First-principles data

RhCuAl2 (No. 123) was studied in HSEsol, where its theoretical band gap equals 0.00 eV.

Within HISS, RuPt6Ni (P4/mmm) is found to have a theoretical band gap of 0.00 eV.

Within r²SCAN+U, PbCuHgO4 (Imma) is found to have a theoretical band gap of 0.00 eV.

Within r²SCAN, Zr6BP2 (No. 189) is found to have a theoretical band gap of 0.00 eV.

Within HSE, Sc(OH)I2·5H2O (No. 2) is found to have a theoretical band gap of 4.80 eV.

CsTlCaBr6 (No. 149) was studied in HSE, where its theoretical band gap equals 2.82 eV.

InGa3P2Sb2 (No. 35) (+3% uniaxial strain along [100], other dimensions held) was studied in HSE, where its theoretical band gap equals 0.51 eV.

Within HSE, MnP-type nickel monosilicide (No. 62) (-3% uniaxial strain along [001], other dimensions held) is found to have a theoretical band gap of 0.00 eV. Measurements on unstrained NiSi (Pnma) find a band gap of 0 eV (a metal, no gap).